YCuMg3S5 (Cmcm) / a hybrid's calculation of manganese's light (HSE06 ΔSCF on r²SCAN+U's structure, scaled to measurement) / energy of Mn²⁺'s emission: 1.8 eV
monoclinic zinc pyroarsenate (C2/c) / a hybrid's calculation of manganese's light (HSE06 ΔSCF on r²SCAN+U's structure, scaled to measurement) / energy of Mn²⁺'s emission: 1.773 eV
orthorhombic BiMg2O2(PO4) (Cmcm) / a hybrid's calculation of manganese's light (HSE06 ΔSCF on r²SCAN+U's structure, scaled to measurement) / energy of Mn²⁺'s emission: 1.56 eV
orthorhombic BaMgZnSe3 (Cmcm) / a hybrid's calculation of manganese's light (HSE06 ΔSCF on r²SCAN+U's structure, scaled to measurement) / energy of Mn²⁺'s emission: 1.91 eV
tetragonal Ca2LaMg2Si2O8(AsO4) (I4_1/acd) / a hybrid's calculation of manganese's light (HSE06 ΔSCF on r²SCAN+U's structure, scaled to measurement) / energy of Mn²⁺'s emission: 1.59 eV
monoclinic ZnZrNb2O8 (P2) / a hybrid's calculation of manganese's light (HSE06 ΔSCF on r²SCAN+U's structure, scaled to measurement) / energy of Mn²⁺'s emission: 1.912 eV
orthorhombic calcium hafnium oxide / a hybrid's calculation of manganese's light (HSE06 ΔSCF on r²SCAN+U's structure, scaled to measurement) / energy of Mn²⁺'s emission: 2.02 eV
tetragonal Mg2CdZnS4 (I-42m) / a hybrid's calculation of manganese's light (HSE06 ΔSCF on r²SCAN+U's structure, scaled to measurement) / energy of Mn²⁺'s emission: 2.159 eV
Sr4CaO5 (R-3m) / a hybrid's calculation of manganese's light (HSE06 ΔSCF on r²SCAN+U's structure, scaled to measurement) / energy of Mn²⁺'s emission: 2.124 eV